| compound | symmetry | case | functional | theoretical band-gap energy [eV] | experiment |
|---|---|---|---|---|---|
| BiCu3S4 | I-42m | - | HSE | 0.00 | - |
| tetragonal Mg2Rh5AlSi2 | No. 127 | - | r²SCAN | 0.00 | - |
| trigonal ZnSb2Te4 | No. 164 | start: r²SCAN | GW (G0W0 from r2SCAN) | 0.69 | - |
| monoclinic CdGe2ZnO4 | No. 6 | - | DSH | 2.97 | - |
| monoclinic HfZr2Se3S3 | No. 8 | - | rev-vdW-DF2 | 0.43 | - |
| monoclinic C6H4S4 | No. 14 | at 1.5 GPa | optB88-vdW | 1.11 | - |
| orthorhombic Al3PSb2 | No. 44 | +3% equibiaxial strain in (001) | HSE | 1.44 | - |
| tetragonal ScCuOSe | No. 129 | at the lattice parameters of ScCuOS | HSE | 2.49 | - |
| cubic Hf3GeO8 | No. 215 | - | r²SCAN | 4.90 | - |
| orthorhombic W2Tc2H3 | No. 55 | - | r²SCAN | 0.00 | - |
| monoclinic HfPd6Cu2 | No. 12 | - | r²SCAN | 0.00 | - |
| trigonal CaTlO6I | No. 149 | - | HSEsol | 3.26 | - |
| triclinic GaSe2 | No. 2 | - | HSE | 1.43 | - |
| triclinic C26H18I2N2Pd | No. 2 | - | HSE | 2.55 | - |
| triclinic CdIBr2 | No. 2 | - | r2SCAN+rVV10 | 1.05 | - |
| monoclinic Tl4ThS4 | No. 12 | - | r2SCAN+rVV10 | 1.79 | - |
| orthorhombic CsRbGa2As2O7 | No. 44 | - | HSE | 4.81 | - |
| tetragonal scheelite BiVO4 | No. 88 | - | GW (G0W0 from r2SCAN) | 3.40 | - |
| trigonal SrNb | No. 164 | - | r²SCAN | 0.00 | - |
| cubic SiI4 | No. 205 | - | r²SCAN | 3.23 | - |
| Sb2S1.125Se1.875 | No. 62 | configurationally random alloy | HSE | 1.59 | - |
| orthorhombic SrB5O7F3 | No. 36 | - | HSE | 8.62 | - |
| triclinic C14H13N3O2S | No. 2 | - | HSE | 3.35 | - |
| SnIrTeSe6 | R-3 | - | r2SCAN+rVV10 | 0.72 | - |
| tetragonal CrV2NbN4 | No. 119 | - | PBEsol+DMFT | 0.00 | - |
| monoclinic RuIrS4 | No. 14 | - | HSE | 0.00 | - |
| rhombohedral LiNbO3 | No. 161 | - | HSE | 5.03 | band gap 4.0 eV (approximate) |
| orthorhombic ZnSiN2 | Pna21 | - | HSE | 4.86 | - |
| ZnIn4P4Se | R3m | +0.8% biaxial strain in the (0001) plane | HSE | 1.37 | - |
| orthorhombic MgB7 | No. 74 | - | HSE | 2.16 | band gap 1.9 eV (single crystal, UV-vis spectroscopy) |
| monoclinic Sc6As5S | No. 12 | - | r²SCAN | 0.00 | - |
| InAlP2 | P-4m2 | - | GW (G0W0 from r2SCAN) | 2.45 | Al0.5In0.5P (alloy, F-43m): smallest direct gap 2.69 eV (film, 5 K) |